Computed values

Crystal & Symmetry & System & experiment & Functional & Remark & Result \\
\hline
GaLa2Pt3 & Fmmm, #69 & - & - & r2SCAN meta-GGA & - & mean La Bader volume 21.0 Å^3; mean Pt Bader volume 25.9 Å^3; mean Ga Bader volume 16.9 Å^3 \\
GaH2K & Cmcm, #63 & hole transport & - & r²SCAN+SOC & - & 900 K Seebeck coefficient when doped to 1e+18 carriers per cubic centimeter 696 μV K⁻¹; 900 K Seebeck coefficient when doped to 1e+19 carriers per cubic centimeter 498 μV K⁻¹; 900 K Seebeck coefficient when doped to 1e+20 carriers per cubic centimeter 298 μV K⁻¹; 900 K Seebeck coefficient when doped to 1e+21 carriers per cubic centimeter 86 μV K⁻¹ \\
TiVGa2 & P4/mmm & - & - & r2SCAN meta-GGA & - & atomic volume 15 A^3/atom \\
Hf4Zr & I4/m, #87 & using the Sc4Zr cell parameters & - & DFT (PBEsol) & - & intrinsic resistivity at 300 K 53 μΩ·cm \\
Rh2Sb/Si (100) & - & - & - & r²SCAN with HSE06 band edges & this method failed its lab check & electron barrier height 0.57 eV; hole barrier height 0.54 eV \\
Cu6TaNbTe8 & P-4m2 & - & - & r²SCAN+rVV10 & - & splitting of the top two valence bands 0.00 eV \\
Ga3Ti5 & P63/mcm, #193 & - & - & r2SCAN meta-GGA & - & shear modulus 86 GPa; elastic modulus (E) 211 GPa \\
CaFeMnP2 & I-4m2, #119 & - & - & r2SCAN meta-GGA & - & density of states at the Fermi level 0.28 per eV per atom \\
Ge4SSe2Te & R3m, #160 & - & - & DFT-LDA & doubtful: it relaxed to a cell whose proportions differ from the given one's by over 8% & atomic volume 22 A^3/atom \\
CuSF & P-1 & - & - & r2SCAN meta-GGA & - & stiffness matrix element C11 104 GPa; stiffness matrix element C12 52.0 GPa; stiffness matrix element C13 46.0 GPa; stiffness matrix element C22 117 GPa; stiffness matrix element C23 58.2 GPa; stiffness matrix element C33 120 GPa \\
AsCu3Se4 & I-42m, #121 & - & Debye temperature = 169 K (300 K) & r2SCAN meta-GGA & - & maximum phonon frequency 231 cm^-1; phonon band center 142 cm^-1; first-moment Debye temperature 273 K; largest phonon band gap 0 cm^-1; zero-point energy 26.4 meV atom⁻¹; heat capacity per unit mass at constant volume and 298 K 0.328 J g⁻¹ K⁻¹ \\
MgZn2MnO4 & I-42m & - & - & r²SCAN+U & - & distance between the nearest magnesium and oxygen atoms 1.96 angstrom; distance between the nearest zinc and oxygen atoms 1.98 angstrom; distance between the nearest manganese and oxygen atoms 2.05 angstrom \\
AlB2-type chromium diboride & P6/mmm, #191 & [1-100], [11-20] shear strain component = +1.5% & unstrained CrB2 (P6/mmm): band gap = 0 eV (a metal, no gap) & MS-B86bl & - & calculated bandgap 0.0 eV \\
AgGaSeS & Cc & (110) surface, ending in Se over Ga, from the bulk band edges & - & r2SCAN meta-GGA & - & CBM depth below vacuum 4.6 eV \\
GeMn2W & I4/mmm, #139 & - & - & r2SCAN meta-GGA & - & manganese electric field gradient (Vzz) -0.32 ×10²¹ V/m²; Mn-site field-gradient asymmetry parameter 0.00; abs(CQ) for Mn 2.55 MHz; highest ν_NQR(Mn) 0.765 MHz; tungsten electric field gradient (Vzz) -27.5 ×10²¹ V/m²; W-site field-gradient asymmetry parameter 0.00 \\
AsBi2S2 & C2/m, #12 & T/K = 300 & - & r²SCAN+rVV10 & - & 50% thermal conductivity accumulation frequency at 100 nm grain size 41 cm^-1; 90% thermal conductivity accumulation frequency at 100 nm grain size 92 cm^-1 \\